Calculated properties

| Crystal | Space group | System | experiment | Theory | Remark | Net magnetic moment [μB/atom] |
|---|---|---|---|---|---|---|
| UN$_{2}$ (uranium dinitride) | No. 225 | - | - | r2SCAN+rVV10 | - | 0.0 |
| KB$_{2}$F$_{7}$ | No. 5 | - | - | DFT-PBE | - | 0.0 |
| AlMn$_{3}$C | No. 221 | ε_[110] = -2.4%, uniaxial | unstrained AlMn3C (Pm-3m): saturation moment per atom 0.726 μB (powder, 77 K, Faraday balance) | DFT-PBE | - | 0.8 |
| tetragonal sodium tetrathiophosphate | - | - | - | DFT-r2SCAN | - | 0.0 |
| Al$_{3}$Li$_{4}$Si$_{3}$O$_{12}$Cl | No. 218 | - | - | r2SCAN+rVV10 | - | 0.0 |
| rutile SnO2 | P42/mnm | - | - | DFT-HSE06 | - | 0.0 |
| SnNbS3 | P21/c | - | - | DFT-r2SCAN | - | 0.0 |
| Ti2O3(OH)2·2H2O | Cm | - | - | r2SCAN+rVV10 | - | 0.0 |
| BiPb$_{3}$ScTh$_{3}$ | No. 156 | - | - | DFT-r2SCAN | - | 0.0 |
| Cu$_{4}$SiAs$_{2}$P$_{6}$ | No. 15 | - | - | DFT-HSE06 | - | 0.0 |
| yttrium monoaluminate perovskite | - | - | - | DFT-r2SCAN | - | 0.0 |
| ZnAl$_{2}$Te$_{4}$ (zinc aluminum telluride) | No. 25 | - | - | r2SCAN+rVV10 | - | 0.0 |
| Ge2Sb2TeI5 | P3m1 | - | - | r2SCAN+rVV10 | - | 0.0 |
| Li$_{2}$Pt(OH)$_{6}$ (lithium hexahydroxyplatinate) | No. 162 | - | - | r2SCAN+rVV10 | - | 0.0 |
| BeRh$_{2}$Ca$_{2}$ | No. 15 | - | - | DFT-r2SCAN | - | 0.0 |
| EuLa$_{2}$O$_{3}$I$_{3}$ | No. 59 | - | - | DFT-r2SCAN | the magnetic order is undecided | 0.7 |
| LaB$_{2}$C$_{4}$ | No. 9 | - | - | DFT-PBEsol | - | 0.0 |
| Pt$_{2}$PbO$_{4}$ | No. 62 | - | - | DFT-r2SCAN | - | 0.0 |
| ordered LuCuSe$_{0.5}$S$_{1.5}$ | No. 156 | - | - | DFT-r2SCAN | - | 0.0 |
| FeCrCl2F4 | P42nm | - | - | r2SCAN+U | - | 0.2 |
| corundum-type Ta$_{2}$Mg$_{4}$O$_{9}$ | No. 165 | - | - | DFT-r2SCAN | - | 0.0 |
| NbFeN$_{2}$ | No. 194 | - | - | DFT-r2SCAN | - | 0.0 |
| Pt$_{3}$Pd$_{6}$V | No. 6 | - | - | DFT-r2SCAN | - | 0.0 |
| Re$_{3}$ScSi$_{8}$ | No. 123 | - | - | DFT-r2SCAN | - | 0.0 |